With r2SCAN+D4, harmonic, we obtain for LaBiO2Te [#107] a first phonon band gap edge ratio from r2SCAN (upper/lower, 1 when there is no gap) of 1.31, a DFT-r2SCAN zero point energy of 37.4 meV/atom and a lattice vibrational entropy (r2SCAN, T = 298 K) of 168.0 J/(mol K). Calculations on MgAgSb [F-43m] with GGA-PBEsol yield a lowest optical-branch frequency at the BZ center (negative for an imaginary mode) of 137.6 cm-1, a direction-averaged CLTE at room temperature of 16.18 10⁻⁶/K, a thermodynamic Grüneisen parameter γth at room temperature of 1.844, a heat capacity at room temperature under constant pressure of 74.28 J/(mol K) and a third-law entropy at 298.15 K of 118.92 J/(mol K). Experiment gives it a linear thermal expansion coefficient of 21 10⁻⁶/K (300 to 693 K, high-temperature powder X-ray diffraction). Calculations on Al2SiCN2 [#186] with a learned potential, harmonic, at constant volume, on a structure that the potential relaxed and DFT didn't yield a lattice specific heat Cv at 298 K (harmonic phonons, ML potential) of 85.8 J/(mol K). With r2SCAN+rVV10, harmonic, at constant volume, we obtain for LiCdSb [#216] a CV(298 K) from r2SCAN harmonic phonons of 70.8 J/(mol K).